Computed values

[r2SCAN+rVV10] PaPuCl5 in P21/m: electrons per atom (filled shells, Pa 6d) = 1.8, band centre from the valence band top (filled shells, Pa 6d) = -4.98 eV, electrons per atom (filled shells, Pa 5f) = 2.0, band centre from the valence band top (filled shells, Pa 5f) = -0.92 eV, electrons per atom (filled shells, Pu 6d) = 1.4, electrons per atom (filled shells, Pu 5f) = 5.5
[hybrid DFT (HSE06)] C17H17NO4Zn in C2, monoclinic, N vacancy defect: transition level above valence band (+1/0) = 0.74 eV, transition level below conduction band (+1/0) = 4.41 eV, transition level above valence band (0/-1) = 3.68 eV, transition level below conduction band (0/-1) = 1.47 eV
[rSCAN] PtFeBaO6 in P-31c, trigonal, nonmagnetic calculation: density of states within about 0.4 eV of the Fermi level = 0.685 states/eV per atom
[DFT (r2SCAN)] Pd7YSi2 in I4/mmm, tetragonal: field gradient Vzz (Y) = -1.74 ×10²¹ V/m², field gradient's asymmetry (Y) = 0.00, field gradient Vzz (Si) = -0.28 ×10²¹ V/m², field gradient's asymmetry (Si) = 0.00
[DFT (r2SCAN)] Al2Ir2Mn2VTa in P-4m2, tetragonal: shear modulus = 141 GPa, Young's modulus = 356 GPa, Poisson ratio = 0.26, density = 12.1 g/cm³, hydrostatic bulk modulus = 252 GPa, universal anisotropy index = 0.01
[DFT (r2SCAN)] Ga4Ti2Y in I4/mmm, tetragonal: Curie Weiss temperature = 269 K
[hybrid DFT (HSE06)] non-crystalline La2O3, O vacancy defect, mean across sites, Fermi energy at the valence band edge, with molecular O2 as the reference state (remark: this method failed its lab check; a learned potential made the glass): formation energy (charge +2) = -1.82 eV, formation energy (charge +1) = 1.77 eV, formation energy (charge 0) = 5.84 eV, formation energy (charge -1) = 9.99 eV, formation energy (charge -2) = 14.50 eV
[DFT (r2SCAN)] GdMoO4F in P21/c: energy above hull = 0.0 meV/atom, cohesive energy = 6.16 eV/atom, density = 5.52 g/cm³
[r2SCAN+rVV10] titanium carbide (100)/SrNb4O6(001): work of separation = 2.50 J/m², shortest distance across = 2.19 Å, contact potential = 1.57 eV
[DFT (r2SCAN)] AuRb5O in C2/c, monoclinic: mean Bader charge (Rb) = 0.59 e, mean Bader charge (Au) = -1.12 e, mean Bader charge (O) = -1.51 e
[r2SCAN+rVV10] Bi11Sr4 in P-1, triclinic: nearest neighbours (Bi–Bi) = 3.22 Å, nearest neighbours (Sr–Bi) = 3.44 Å
[r2SCAN+SOC] Bi2Te3-type In2Te3, mobile electrons (remark: The undoped crystal's own electrons and holes change the coefficient by 10 μV/K or more up to 10²¹ per cm³ at 300 K, up to 10²¹ at 600 K and up to 10²¹ at 900 K, and the second set's often at heavier doping and lower temperature too. Those values, of which some even have their sign reversed, hang on the overlap, and on giving electrons and holes the same relaxation time. r2SCAN can close a real gap. HSE06 gives these bands no gap): highest power factor over relaxation time (600 K) = 0.55 ×10¹⁰ W/(m K² s), highest power factor over relaxation time (900 K) = 1.9 ×10¹⁰ W/(m K² s)
[HSE06+SOC] gallium arsenide–AlxGa1−xAs (x = 0.1875) heterointerface, (110) orientation, at the in-plane lattice constant of GaAs0.875P0.125: electron barrier from the first layer into the second = 0.116 eV, hole barrier from the first layer into the second = 0.106 eV, calculated first layer's gap = 1.345 eV, calculated second layer's gap = 1.567 eV
[r2SCAN+rVV10] Sc2Rb3Br9 in P6_3/mmc, hexagonal: field gradient Vzz (Sc) = 0.59 ×10²¹ V/m², field gradient's asymmetry (Sc) = 0.00, quadrupole coupling size (Sc) = 3.11 MHz, highest NQR line (Sc) = 0.667 MHz
[MS-B86bl] AlGa3N4 in P-43m, cubic, under biaxial strain of +1.6% in the (001) plane: calculated smallest direct gap = 2.175 eV [measured: AlGa3N4 (alloy, P63mc): band gap = 3.95 eV (film, 106 nm, 300 K, spectroscopic ellipsometry)]
[r2SCAN+rVV10] NbHTeS in R3m, rhombohedral: calculated least direct gap with spin-orbit coupling = 1.98 eV
[GW (G₀W₀@r2SCAN)] HfS2 in Fd-3m, cubic: calculated least direct gap = 1.79 eV, quasiparticle weight at valence top = 0.76, quasiparticle weight at conduction bottom = 0.78, calculated band gap with spin-orbit coupling = 1.74 eV, calculated least direct gap with spin-orbit coupling = 1.74 eV [measured: HfS2 (P-3m1): band gap = 1.96 eV (indirect)]
[r2SCAN+rVV10] AlCo2Mn in Pm-3m, cubic: spin polarisation near the Fermi level = 23.26 %, largest spin moment on one atom = 3.208 μB
[DFT (r2SCAN)] Mg3Be2Se2Te3 in R3m, rhombohedral: mean electron effective mass = 0.25 electron masses
[r2SCAN+rVV10] GaRb5As2 in R-3m, rhombohedral: colour CIELAB (L*) = 37, colour CIELAB (a*) = 3, colour CIELAB (b*) = -28, colour CIELAB (C*) = 28
[DFT (r2SCAN)] La2PdPt3Sb4 in P-4m2: colour CIELAB (L*) = 77, colour CIELAB (a*) = -4, colour CIELAB (b*) = 4, colour CIELAB (C*) = 6
[hybrid DFT (HSE06)] MoTiSr2O6(100) slab in C2/m, monoclinic, 2 O termination above Sr2TiMoO2, from the bulk band edges: surface ionization energy = 4.76 eV
[DFT (r2SCAN)] vanadium nitride/c-BN(110) Schottky contact: interface energy = 3.03 J/m²
[DFT (r2SCAN)] Be2Ta4C5 in P-3m1, trigonal: resistivity at 300 K of a square wire 8 nm wide in r2SCAN = 35.6 μΩ cm
[the study of a defect (r2SCAN, against HSE06's band edges)] La3SnO6 in R-3, interstitial H: defect's formation energy in mid-gap, under the growth that favours it = 0.31 eV
[r2SCAN+U] CuCa2BaF8 in P-1, triclinic: nearest neighbours (Cu–F) = 1.86 Å, nearest neighbours (Ca–F) = 2.28 Å, nearest neighbours (Ba–F) = 2.53 Å
[DFT (r2SCAN)] CrVO4-type InPO4: vibrational free energy (50 K) = 89 meV/atom, vibrational free energy (100 K) = 88 meV/atom, vibrational free energy (200 K) = 80 meV/atom, vibrational free energy (298 K) = 66 meV/atom, vibrational free energy (600 K) = -8 meV/atom, vibrational free energy (1000 K) = -159 meV/atom
[r2SCAN+rVV10] C10H7BrN2O2 in P-1, triclinic: formation energy = -0.10 eV per atom
[DFT (r2SCAN)] MoErO4F in P2_1/c, monoclinic: mean on site force constant (Er) = 224 N/m, mean on site force constant (Mo) = 945 N/m, mean on site force constant (O) = 267 N/m, mean on site force constant (F) = 110 N/m
[DFT (r2SCAN)] Rb8Au2HgO in P-1: states at the Fermi level per eV per atom of its element (Au 5d) = 0.010, states at the Fermi level per eV per atom of its element (Hg 5d) = 0.001, states at the Fermi level per eV per atom of its element (O 2p) = 0.079
[r2SCAN+rVV10] LiRbCl2 in Cmcm, orthorhombic: electron mass (along c) = 0.44 m_e, electron mass (along a) = 0.46 m_e, electron mass (along b) = 0.48 m_e
[HSE06+SOC] RbLu(SO4)2 in P2/c, holes (remark: The holes are so heavy that they may hop rather than move in bands, which the calculation assumes): Seebeck coefficient at 300 K (doping 1e+18 per cm³) = 783 μV/K, Seebeck coefficient at 300 K (doping 1e+19 per cm³) = 584 μV/K, Seebeck coefficient at 300 K (doping 1e+20 per cm³) = 386 μV/K, Seebeck coefficient at 300 K (doping 1e+21 per cm³) = 193 μV/K